Computed values

## Ni6SiO8 (Fm-3m)
r2SCAN+U results
calculated band gap: 3.53 eV

## RbCdInP2 (C2/m)
HSE06 results
calculated band gap: 1.19 eV

## potassium thallium bromide (KTl5Br6) (C2/m)
HSE06 results
calculated band gap: 3.18 eV

## In3GaP4 (I-42m), on the lattice of In3GaAs4
HSE06 results
calculated band gap: 0.93 eV
observed: In0.75Ga0.25P (P63mc): band gap 1.6 eV (nanostructure, 10 K, photoluminescence assigned to band-to-band emission)